Formula  Space group  System  Method  Calculated electronic band gap [eV]  measured
zinc-blende carborundum  -  +2.4% uniaxial strain along [110]  GW (G0W0@PBEsol)  2.0  unstrained SiC (3C, F-43m): band gap 2.39 eV
MgY₂Se₄ spinel  -  -  DFT-HSE06  2.2  -
BeK₄P₂  R3̄m  -  DFT (LDA)  1.0  -
ThNI  P4/nmm  -  DFT-HSE06  3.7  -
Na₂KBN₂  I4/mmm  -  DFT-HSE06  3.2  -
Sn₄Ge₄Te₉S₃  P1  -  optB88-vdW  0.3  -
Li2HfN2  P-3m1  -  an optimally tuned hybrid with spin-orbit coupling  3.0  -
c-boron monoarsenide  -  at 6 GPa  GW (G0W0@PBEsol)  1.7  BAs (zincblende, F-43m) at ambient pressure: band gap 1.82 eV
ordered ZnS₀.₅Te₀.₅  P4̄m2  +3.6% biaxial strain in the (001) plane, other dimensions held  HSE06@PBE  1.7  unstrained ZnS0.5Te0.5 (alloy): band gap 2.36 eV
SnHf₃O₈  P4̄3m  -  DFT-PBE  4.2  -
rosiaite (lead metaantimonate)  -  -1% biaxial strain in the (0001) plane  HSE06@PBE  3.2  PbSb2O6 (P-31m): optical gap 3.54 eV (taking the edge as indirect, at an unstated temperature, by diffuse reflectance, on a powder)
cubic perovskite CsHgF3  Pm-3m  at 10 GPa  DFT-PBEsol  0.3  -
gamma-copper monobromide  -  (1 1 0) face, 6.1 Å film  DFT-PBE  1.2  bulk CuBr (γ, cubic, F-43m): band gap 3.08 eV (direct, at low temperature)
fcc metallic rhodium  -  at 10 GPa  DFT (LDA)  0.0  Rh (Fm-3m) at ambient pressure: band gap 0 eV (a metal, no gap)
Zn₄N₂Te  I4̄  -  DFT-r2SCAN  1.3  -
VCrNaF₆  P4₂nm  -  DFT-r2SCAN  0.8  -
BeLa₂P₄  I4̄2d  -  DFT-r2SCAN  0.4  -
Cs2KAlP2  Ibam  -  DFT-HSE06  1.7  -
BaBr2·2H2O  C2/c  -  DD-r2SCANH with spin-orbit coupling  7.2  -
CdLuRbF₆  P3̄  -  DFT-r2SCAN  4.8  -
rock-salt barium monosulfide  Fm3̄m  at 1.5 GPa  GW (G0W0@PBE)  3.3  BaS (rock salt, Fm-3m) at ambient pressure: band gap 3.78 eV (indirect)
Ti₂SnPb₃O₉  Cmmm  -  DFT-PBE  2.4  -
Ba  Im-3m  at 6 GPa  DFT (LDA)  0.0  Ba (Im-3m) at ambient pressure: band gap 0 eV (a metal, no gap)
potassium selenocyanate (KSeCN)  R3m  -  r2SCAN+rVV10  3.9  -
Ni₂SrBaO₆  P6̄m2  -  r2SCAN+U+rVV10  1.8  -
lithium hexahydridoplatinate(IV) (Li₂PtH₆)  Fm3̄m  -  G0W0 with spin-orbit coupling  4.9  -
manganese(II) metaphosphate (MnP₂O₆)  C2/c  -  r2SCAN+U  4.7  -
half-Heusler titanium cobalt antimonide  -  -  GW (G0W0@PBE)  1.5  -
Cu2Sb-type dimanganese antimonide  -  -  DFT-PBE  0.0  -
K4Nb3SbO12  R3m  -  DFT-r2SCAN  2.9  -
zinc-blende aluminum monophosphide  -  -  GW (G0W0@PBEsol)  2.4  band gap 2.45 eV (300 K)
CaCl2F8  P4/mcc  -  DFT-HSE06  5.3  -